First-principles data

We ran r²SCAN on manganese nitride (Mn₅N₂) (I4/mmm) and found that its largest atomic moment is 3.38 μB, its magnetisation is 0.48 T, its size of the spin polarisation at Fermi level is 10 % and its lead of parallel spins over the best other order is -221.1 meV per magnetic atom.
We ran PBE on U2Ir2Ge3Sb (Immm) and found that its magnetic moment is 0.23 μB per atom.
When thallium lanthanum selenide (TlLaSe₂) (Fd3̄m) is calculated with r²SCAN+rVV10, the density-of-states mass of the electrons is 1.13 mₑ, the electron mass in the lightest direction is 0.74 mₑ, the electron mass in the heaviest direction is 0.74 mₑ, the electrons' distance to the next band at their edge is 0.00 eV, the density-of-states mass of the holes is 1.08 mₑ and the hole mass in the lightest direction is 0.46 mₑ.
When Cu2ZrGeS4 (P2/m) is calculated with r²SCAN, the formation energy is -0.82 eV per atom.
We ran r²SCAN+rVV10 on the Rb-Cd-In compound RbCdIn₆ (P4/mmm) and found that its calculated band gap is 0.00 eV.
When iron indium selenide (FeIn₂Se₄) (R3m) is calculated with r²SCAN+rVV10, the formation energy is -0.52 eV per atom.
When calcium bromide (CaBr₂) (Fm3̄m) is calculated with RPBE, the volume is 32.5 Å³ per atom. As measured, CaBr2 (Pnnm) has a volume of 32.74 Å³/atom (diffraction).
When KNa2VO4 (I-42m) is calculated with r²SCAN, the magnetic moment is 0.00 μB per atom.
We ran a calculation of effective masses (r²SCAN on HSE06's structure, without spin-orbit coupling) on cadmium indium selenide (CdIn₂Se₄) (I4̄2m) and found that its mean hole mass is 0.72 mₑ, its density-of-states mass of the electrons is 0.15 mₑ, its electron mass in the lightest direction is 0.15 mₑ, its electron mass in the heaviest direction is 0.17 mₑ, its electrons' distance to the next band at their edge is 1.88 eV and its density-of-states mass of the holes is 1.92 mₑ. Experimentally, CdIn2Se4 (phase not stated) has an electron mass of 0.15 m_e.
When Na3PSe4 (P-421c) is calculated with DD-r²SCANH with spin-orbit coupling, the excess of the least direct gap over the band gap by DD-r2SCANH is 0.00 eV.
When Cs2RbAlCl6 (Fm-3m) is calculated with r²SCAN, the formation energy is -2.13 eV per atom.
When tantalum niobium nitride (Ta₄Nb₂N₃) (C2/m) is calculated with r²SCAN, the density is 13.16 g/cm³, the energy above competing phases is -4 meV/atom, the cohesive energy is 7.61 eV/atom and the states at Fermi level is 0.34 per eV per atom.
When magnesium zinc tantalum oxide (Mg₅Zn₃Ta₄O₁₈) (P3) is calculated with the Bethe-Salpeter equation (on r²SCAN's bands), the total oscillator strength of the first bright exciton is 0.21 per nm³, the height of the lowest singlet exciton above the lowest triplet is 157.3 meV, the best-polarised oscillator strength of the first bright exciton is 0.3 per nm³, the binding energy of the lowest singlet exciton by the Bethe-Salpeter equation is 0.595 eV, the height of the first bright exciton above the lowest singlet is 0.000 meV and the separation of the lowest singlet from the first that isn't dark is 0.000 meV.
We ran r²SCAN on lead nickel oxide (PbNi₃O₆) (C2/m) and found that its largest atomic moment is 1.58 μB, its magnetisation is 0.00 T and its lead of parallel spins over the best other order is -12 meV per magnetic atom.
We ran r²SCAN+rVV10 on Ca₃AsBr₃ (Pm3̄m) and found that its volume is 29.2 Å³ per atom.
When magnesium niobium nitride (Mg₂NbN₃) (Cm) is calculated with HSE06, the calculated band gap is 2.39 eV.
When Al₆PN₅ (P31m) is calculated with PET-OMAD-S (machine-learned potential), the formation energy is -1.22 eV per atom.
When cubic rubidium sulfide (at p = 6 GPa) is calculated with PBEsol, the lowest optical phonon at the zone centre (negative if imaginary) is 110.2 cm⁻¹, the mean lattice thermal conductivity at 300 K is 3.717 W/(m K) and the mean lattice thermal conductivity at 300 K with a single isotope of each element is 3.747 W/(m K).
We ran PET-MAD-S 1.6 (machine-learned potential) on WSiC₂ (P3m1) (remark: without LO-TO splitting) and found that its highest zone-center phonon is 831 cm⁻¹.
When lithium palladium fluoride (Li₂PdF₆) (P3̄1m) is calculated with r²SCAN+rVV10, the volume is 10.0 Å³ per atom. Experimentally, Li2PdF6 (P21/c) has a volume of 10.73 Å³/atom (diffraction).
We ran MACE-MPA-0+D3(BJ) (machine-learned potential) on an isolated sheet of tungsten molybdenum telluride (WMoTe₄) (Cm) (1-layer) and found that its cleavage energy is 0.55 J/m².
We ran r²SCAN on CuSeS (P2₁3) and found that its transmittance of daylight through a film 200 nm thick is 7 %.
When the Ca-Mg-Pd compound CaMg₂Pd (Cmcm) is calculated with r²SCAN, the volume is 23.1 Å³ per atom.
We ran r²SCAN on tantalum ruthenium silicide (TaRuSi) (Pnma) and found that its mean ε2 of the transitions between bands from 800 to 2500 nm is 27.4, its mean absorption of a small sphere in water from 700 to 1350 nm is 3.6 μm² per μm³ and its mean absorption of a small sphere in water from 400 to 700 nm is 11.2 μm² per μm³.
We ran PBEsol on ε-TiH2 (I4/mmm) (+1.12% shear strain between [001] and [110]) and found that its phonon-limited resistivity at 300 K is 23.8 μΩ cm. In the lab, unstrained TiH2 (Fm-3m) shows a resistivity of 71 μΩ cm (polycrystal, 298 K, AC impedance at 10 Hz).
When Mo2CrSi6 (Fmmm) is calculated with r²SCAN, the density is 5.92 g/cm³, the energy above competing phases is 28 meV/atom, the cohesive energy is 5.13 eV/atom and the states at Fermi level is 0.07 per eV per atom.
When Na₂PS₃ (C2/m) is calculated with r²SCAN, the magnetic moment is 0.00 μB per atom.
We ran PBEsol on Sc3SnC (Pm-3m) and found that its volume is 18.0 Å³ per atom.
We ran r²SCAN+rVV10 on CrS (Cccm) and found that its calculated band gap is 1.04 eV.
We ran HSE06 on Cs₂Po (Pnma) and found that its calculated least direct gap is 2.02 eV.
When lithium strontium palladium hydride (LiSr₂PdH₅) (Pmmm) is calculated with HSE06, the magnetic moment is 0.00 μB per atom.
When rhenium osmium carbide (Re₅OsC₂) (P3̄m1) is calculated with r²SCAN, the bulk modulus is 415 GPa.